## CaGaSiH (P3m1)
PET-OMAD-S (machine-learned potential) results
lowest ω_opt(Γ) (< 0 if imaginary): 158.4 1/cm
mean linear expansion coefficient α at 300 K: 18.91 ×10⁻⁶ K⁻¹
linear thermal expansion coefficient perpendicular to the c axis at 300 K: 5.369 ×10⁻⁶ K⁻¹
linear thermal expansion coefficient parallel to the c axis at 300 K: 46.01 ×10⁻⁶ K⁻¹
heat-capacity-weighted average of the mode Grüneisen parameters at 300 K: 1.539
CP(T = 300 K): 77.36 J/(mol K)

## wurtzite magnesium selenide (MgSe) (P63mc, hexagonal)
DFT (PBEsol) results
lowest ω_opt(Γ) (< 0 if imaginary): 54.19 1/cm
mean linear expansion coefficient α at 300 K: 4.172 ×10⁻⁶ K⁻¹
heat-capacity-weighted average of the mode Grüneisen parameters at 300 K: 0.407
CP(T = 300 K): 46.10 J/(mol K)
entropy at 298.15 K: 67.00 J/(mol K)
lab value: MgSe (phase not stated): standard entropy = 62.8 J/(mol K) (298 K); MgSe (rock salt, Fm-3m): heat capacity = 47.98 J/(mol K) (298 K)

## NbMo2 (I4/mmm, tetragonal)
PET-OMAD-S (machine-learned potential) results
lowest ω_opt(Γ) (< 0 if imaginary): 185.5 1/cm
mean linear expansion coefficient α at 300 K: 5.351 ×10⁻⁶ K⁻¹
linear thermal expansion coefficient perpendicular to the c axis at 300 K: 5.269 ×10⁻⁶ K⁻¹
linear thermal expansion coefficient parallel to the c axis at 300 K: 5.516 ×10⁻⁶ K⁻¹
heat-capacity-weighted average of the mode Grüneisen parameters at 300 K: 1.489
CP(T = 300 K): 70.14 J/(mol K)

## α-Zr (P63/mmc), at 1.5 GPa
PET-OMAD-S (machine-learned potential) results
lowest ω_opt(Γ) (< 0 if imaginary): 63.67 1/cm
mean linear expansion coefficient α at 300 K: 5.715 ×10⁻⁶ K⁻¹
heat-capacity-weighted average of the mode Grüneisen parameters at 300 K: 0.868
CP(T = 300 K): 24.21 J/(mol K)
entropy at 298.15 K: 38.94 J/(mol K)
lab value: Zr (P63/mmc) at ambient pressure: Grüneisen parameter = 0.771, heat capacity = 25.4 J/(mol K) (298.15 K, evaluated compilation), standard entropy = 39 J/(mol K) (298.15 K, evaluated compilation); Zr (hcp, P63/mmc) at ambient pressure: linear thermal expansion coefficient = 5.78 10⁻⁶/K

## AlB2-type HfB2 (P6/mmm)
DFT (LDA) results
lowest ω_opt(Γ) (< 0 if imaginary): 457.1 1/cm
mean linear expansion coefficient α at 300 K: 4.531 ×10⁻⁶ K⁻¹
linear thermal expansion coefficient perpendicular to the c axis at 300 K: 3.785 ×10⁻⁶ K⁻¹
linear thermal expansion coefficient parallel to the c axis at 300 K: 6.024 ×10⁻⁶ K⁻¹
heat-capacity-weighted average of the mode Grüneisen parameters at 300 K: 1.367
CP(T = 300 K): 47.85 J/(mol K)
lab value: linear thermal expansion coefficient = 6.3 10⁻⁶/K (300 to 1300 K), linear thermal expansion coefficient = 6.39 10⁻⁶/K (polycrystal, in the basal plane, 298 to 1023 K, high-temperature X-ray diffraction), linear thermal expansion coefficient = 6 10⁻⁶/K (along c, 300 K, high-temperature X-ray powder diffraction), heat capacity = 11.89 cal/(mol K) (293 K)

## AlH3 (aluminium hydride) (R-3c, rhombohedral), pressure: 3 GPa
DFT (PBEsol) results
lowest ω_opt(Γ) (< 0 if imaginary): 284.5 1/cm
mean linear expansion coefficient α at 300 K: 6.337 ×10⁻⁶ K⁻¹
linear thermal expansion coefficient perpendicular to the c axis at 300 K: 7.427 ×10⁻⁶ K⁻¹
linear thermal expansion coefficient parallel to the c axis at 300 K: 4.156 ×10⁻⁶ K⁻¹
heat-capacity-weighted average of the mode Grüneisen parameters at 300 K: 0.455
CP(T = 300 K): 38.644 J/(mol K)
lab value: AlH3 (hexagonal, R-3c) at ambient pressure: heat capacity = 9.61 cal/(mol K) (298.15 K, calorimetry)

## NaScSe2 (R-3m, rhombohedral)
PET-OMAD-S (machine-learned potential) results
lowest ω_opt(Γ) (< 0 if imaginary): 126.9 1/cm
mean linear expansion coefficient α at 300 K: 18.09 ×10⁻⁶ K⁻¹
linear thermal expansion coefficient perpendicular to the c axis at 300 K: 16.68 ×10⁻⁶ K⁻¹
linear thermal expansion coefficient parallel to the c axis at 300 K: 20.90 ×10⁻⁶ K⁻¹
heat-capacity-weighted average of the mode Grüneisen parameters at 300 K: 1.369
CP(T = 300 K): 97.28 J/(mol K)

## AlGaN2 (R-3m)
PET-OMAD-S (machine-learned potential) results
lowest ω_opt(Γ) (< 0 if imaginary): 197.7 1/cm
mean linear expansion coefficient α at 300 K: 8.177 ×10⁻⁶ K⁻¹
linear thermal expansion coefficient perpendicular to the c axis at 300 K: 9.263 ×10⁻⁶ K⁻¹
linear thermal expansion coefficient parallel to the c axis at 300 K: 6.005 ×10⁻⁶ K⁻¹
heat-capacity-weighted average of the mode Grüneisen parameters at 300 K: 1.809
CP(T = 300 K): 74.04 J/(mol K)

## ScInN2 (I-42d, tetragonal)
DFT (PBEsol) results
lowest ω_opt(Γ) (< 0 if imaginary): 131.8 1/cm
mean high-frequency relative permittivity: 6.778
mean linear expansion coefficient α at 300 K: 3.115 ×10⁻⁶ K⁻¹
heat-capacity-weighted average of the mode Grüneisen parameters at 300 K: 0.614
CP(T = 300 K): 76.84 J/(mol K)
entropy at 298.15 K: 80.76 J/(mol K)

## RuCoSi2 (P4/mmm, tetragonal)
DFT (PBEsol) results
lowest ω_opt(Γ) (< 0 if imaginary): 133.3 1/cm
mean linear expansion coefficient α at 300 K: 10.53 ×10⁻⁶ K⁻¹
linear thermal expansion coefficient perpendicular to the c axis at 300 K: 13.94 ×10⁻⁶ K⁻¹
heat-capacity-weighted average of the mode Grüneisen parameters at 300 K: 2.472
CP(T = 300 K): 92.04 J/(mol K)
entropy at 298.15 K: 102.80 J/(mol K)

## B3N2P (I-4m2, tetragonal)
PET-OMAD-S (machine-learned potential) results
lowest ω_opt(Γ) (< 0 if imaginary): 358.1 1/cm
mean linear expansion coefficient α at 300 K: 3.045 ×10⁻⁶ K⁻¹
linear thermal expansion coefficient perpendicular to the c axis at 300 K: 6.131 ×10⁻⁶ K⁻¹
linear thermal expansion coefficient parallel to the c axis at 300 K: -3.126 ×10⁻⁶ K⁻¹
heat-capacity-weighted average of the mode Grüneisen parameters at 300 K: 0.950
CP(T = 300 K): 68.88 J/(mol K)

## B11 TiAu (P4/nmm, tetragonal)
PET-OMAD-S (machine-learned potential) results
lowest ω_opt(Γ) (< 0 if imaginary): 105.9 1/cm
mean linear expansion coefficient α at 300 K: 10.23 ×10⁻⁶ K⁻¹
heat-capacity-weighted average of the mode Grüneisen parameters at 300 K: 1.931
CP(T = 300 K): 47.78 J/(mol K)
entropy at 298.15 K: 69.44 J/(mol K)

## AgAl3 (P-6m2)
PET-OMAD-S (machine-learned potential) results
lowest ω_opt(Γ) (< 0 if imaginary): 75.07 1/cm
mean linear expansion coefficient α at 300 K: 16.73 ×10⁻⁶ K⁻¹
heat-capacity-weighted average of the mode Grüneisen parameters at 300 K: 1.949
CP(T = 300 K): 95.72 J/(mol K)
entropy at 298.15 K: 127.80 J/(mol K)

## alpha-NbPd3
PET-OMAD-S (machine-learned potential) results
lowest ω_opt(Γ) (< 0 if imaginary): 146.4 1/cm
mean linear expansion coefficient α at 300 K: 10.71 ×10⁻⁶ K⁻¹
linear thermal expansion coefficient perpendicular to the c axis at 300 K: 9.116 ×10⁻⁶ K⁻¹
linear thermal expansion coefficient parallel to the c axis at 300 K: 13.88 ×10⁻⁶ K⁻¹
heat-capacity-weighted average of the mode Grüneisen parameters at 300 K: 2.538
CP(T = 300 K): 97.56 J/(mol K)

## TlBiS2 (R-3m)
PET-OMAD-S (machine-learned potential) results
lowest ω_opt(Γ) (< 0 if imaginary): 42.18 1/cm
mean linear expansion coefficient α at 300 K: 24.33 ×10⁻⁶ K⁻¹
heat-capacity-weighted average of the mode Grüneisen parameters at 300 K: 2.030
CP(T = 300 K): 100.72 J/(mol K)
entropy at 298.15 K: 181.40 J/(mol K)

## KYO2 (R-3m, rhombohedral)
DFT (PBEsol) results
lowest ω_opt(Γ) (< 0 if imaginary): 106.8 1/cm
mean linear expansion coefficient α at 300 K: 12.60 ×10⁻⁶ K⁻¹
linear thermal expansion coefficient perpendicular to the c axis at 300 K: 9.849 ×10⁻⁶ K⁻¹
linear thermal expansion coefficient parallel to the c axis at 300 K: 18.10 ×10⁻⁶ K⁻¹
heat-capacity-weighted average of the mode Grüneisen parameters at 300 K: 1.440
CP(T = 300 K): 87.44 J/(mol K)